How well do first-principles methods describe beta-CdP2 (P43212)?

Heat capacity at 300 K
- calculated, r2SCAN, quasi-harmonic to first order, at constant pressure, with the electrons' part, if any: 66 J/(K mol CdP2)
- experiment: 68.19 J/(mol K) (heat capacity, 300 K)